## Na3CO2I3 [R-3c, #167]
DFT-PBE results
calculated density: 2.44 g/cm3
decomposition energy (negative if stable): 45 meV/atom
atomization energy per atom: 3.62 eV per atom

## CuMnO2F2 [Cmmm, #65]
r2SCAN+rVV10 results
calculated density: 4.69 g/cm3
decomposition energy (negative if stable): 134 meV/atom
atomization energy per atom: 4.34 eV per atom
total density of states (TDOS) at E_F: 0.09 per eV per atom

## ScGeSi [Cmcm], wavelength: 633, thickness: 10
DFT-PBEsol results
minimum plasma frequency over polarization directions: 4.67 eV
reflectivity R(λ = 633 nm): 59 %
quasi-static Q_LSPR (−ε_1/ε_2) at 633 nm: 0.15
CIELAB L*: 80
a*: 1
b*: 1

## Rb2TlBiO3 [R3m, #160]
DFT-r2SCAN results
heat of formation: -1.3 eV per atom

## CdH2O2 [P-3m1, #164], two-dimensional structure, 2 layers
r2SCAN+rVV10 results
cleaving energy: 0.6 J/m^2

## HfWN2 [P-6m2]
DFT (LDA) results
lowest zone-centre optic mode frequency (negative when imaginary): 136.4 cm^-1

## InGa5Te6 [Cm, #8], two-dimensional structure, 1 layer
PET-OMat-S+D3(BJ) (machine-learned potential) results
cleaving energy: 0.3 J/m^2

## MnNiAs [Pnma]
r2SCAN+rVV10 results
net magnetic moment μ: 1.3 Bohr magnetons per atom

## niobium digermanide [Fddd, #70]
DFT-r2SCAN results
calculated density: 8.08 g/cm3
atomization energy per atom: 5.02 eV per atom
total density of states (TDOS) at E_F: 0.338 per eV per atom
lab value: NbGe2 (CrSi2 type, P6222): density 8.295 g/cm³ (X-ray density)

## GeSi5C6 [P3m1, #156]
PBE0@PBE results
calculated smallest direct gap: 4.777 eV

## Pb3Bi2 [R-3m]
r2SCAN+rVV10 results
calculated density: 11.32 g/cm3
decomposition energy (negative if stable): 81 meV/atom
atomization energy per atom: 2.80 eV per atom
total density of states (TDOS) at E_F: 0.54 per eV per atom

## MoIr [P-3m1, #164]
LDA (VWN) results
electronic DOS in a window of about ±0.2 eV centered on the Fermi energy: 0.805 states/eV per atom
average Fermi velocity: 4.831 10⁵ m/s

## B2 CuSc [Pm-3m, #221]
MACE-MPA-0 (machine-learned potential) results
modulus of rigidity (Hill average): 42.25 GPa
polycrystalline Young's modulus (Hill): 107.7 GPa
C11: 130.6 GPa
C12: 53.73 GPa
C44: 45.01 GPa
Voigt-Reuss-Hill Poisson ratio ν_VRH: 0.274

## K3CuC4 [R-3m, #166]
QSGW results
minimum vertical gap E_g,dir in qsGW: 6.37 eV

## rock-salt lithium chloride
HSE06@PBE results
calculated smallest direct gap: 7.881 eV
lab value: band gap 9.5 eV (approximate, exciton absorption not clearly separated, optical absorption)

## hexagonal Li3P [P63/mmc], +1.5% biaxial strain in the (11-20) plane
PBE+D3 results
V/N: 15 Å³/atom
lab value: unstrained Li3P (P63/mmc): volume 14.63 Å³/atom (167 K, diffraction)

## LaB2N3 [Cmc21]
DFT-r2SCAN results
V/N: 11 Å³/atom

## Mn2Be4C3 [P-3m1, #164]
r2SCAN+rVV10 results
net magnetic moment μ: 0.0 Bohr magnetons per atom

## Sn2GeZnO4 [Pm], sheet, 2 layers
r2SCAN+rVV10 results
cleaving energy: 0.4 J/m^2

## NaOH·H2O [P21, #4]
HSE06+D3 results
net magnetic moment μ: 0.0 Bohr magnetons per atom

## magnesium carbodiimide [C2/m, #12]
DFT-PBEsol results
elastic Debye temperature θ_D: 492.1 K

## SnGeSiN4 [Pm, #6]
DFT-PBEsol results
remark: doubtful
hole conductivity effective mass (directional harmonic mean): 6.589 m₀

## DyAg2In [Fm-3m]
DFT-r2SCAN results
heat of formation: -0.4 eV per atom

## H6Si5O7 [C2]
DFT-PBE results
calculated density: 1.16 g/cm3
decomposition energy (negative if stable): 26 meV/atom
atomization energy per atom: 4.84 eV per atom